{"formula": "Zr4O5N2", "sg": "I4cm", "case": "holes", "xc": "r²SCAN + spin-orbit coupling", "maximum S²σ/τ at 300 K [×10¹⁰ W/(m K² s)]": 15, "maximum S²σ/τ at 600 K [×10¹⁰ W/(m K² s)]": 25, "maximum S²σ/τ at 900 K [×10¹⁰ W/(m K² s)]": 26}
{"formula": "Ni3Ag2CuSn2", "sg": "Pm, No. 6", "xc": "HSE", "computed electronic band gap [eV]": 0.0}
{"formula": "ordered W0.5Mo0.5O3", "sg": "R3m, No. 160", "xc": "r²SCAN", "energy above the hull (EAH) [meV per atom]": 23, "atomisation energy per atom [eV/atom]": 6.00, "volumetric mass density [g/cm³]": 5.54, "formation energy E_f calculated with spin–orbit coupling (SOC) [eV/atom]": -2.160}
{"formula": "BaMg4Ga2Al", "sg": "P4/mmm, No. 123", "xc": "HSE", "remark": "without LO-TO splitting", "ω_max(Γ) [1/cm]": 288}
{"formula": "V3Mo3Al2C4", "sg": "P3m1, No. 156", "xc": "GGA-PBEsol", "lowest zone-center optical phonon frequency (negative if imaginary) [1/cm]": 65.21, "phonon resistivity ρph perpendicular to c at T = 300 K [μΩ·cm]": 42.33, "c-axis resistivity due to electron-phonon scattering at 300 K [μΩ·cm]": 325.2, "electron-phonon coupling parameter": 0.617, "electron MFP at 300 K [nm]": 2.501}
{"formula": "SiAsSe3", "sg": "R-3, No. 148", "xc": "r²SCAN+rVV10", "computed Eg^dir [eV]": 1.52}
{"formula": "MgZrN2", "sg": "I41/amd, No. 141", "case": "(001) surface plane, outermost layer N, subsurface MgZr", "xc": "r²SCAN", "surface formation energy [J/m^2]": 1.3}
{"formula": "MgMoF5", "sg": "C2/c, No. 15", "case": "neutral missing magnesium atom, supercell size: 28 atoms", "xc": "GGA-PBEsol", "remark": "not the ground state", "cell spin magnetic moment [μB]": 10, "maximum site-projected spin moment [μB]": 1.565}
{"formula": "a-La–Y–O–N (33.9 at.% La, 9 at.% Y, 42.9 at.% O and 14.3 at.% N)", "xc": "r²SCAN", "remark": "a learned potential made the glass", "static dielectric constant": 25.9}
{"formula": "stannite-type CuZn2InSe4", "xc": "r²SCAN + spin-orbit coupling", "remark": "The undoped crystal's own electrons and holes change the coefficient by 10 μV/K or more up to 10¹⁸ per cm³ at 600 K and up to 10¹⁹ at 900 K, and the second set's often at heavier doping and lower temperature too. Those values, of which some even have their sign reversed, hang on the gap, and on giving electrons and holes the same relaxation time. r2SCAN usually makes a gap too narrow. HSE06 gives these bands a gap of 1.37 eV", "undoped electrical conductivity over relaxation time at 600 K [×10¹⁸ per Ω m s]": 0.0080, "undoped electrical conductivity over relaxation time at 900 K [×10¹⁸ per Ω m s]": 0.13}
{"formula": "famatinite-type Cu3SbSe4", "xc": "r²SCAN, corrected for spin-orbit coupling", "ΔHf [eV/atom]": -0.2, "measured": "formation enthalpy = -178.6 kJ/mol (powder, 298 K, EMF)"}
{"formula": "Sc4C2SbP", "sg": "P-6m2, No. 187", "case": "tin substituting for antimony, site fraction 1/4", "xc": "HSE", "DOS within ~0.4 eV of EF [states/eV per atom]": 0.157}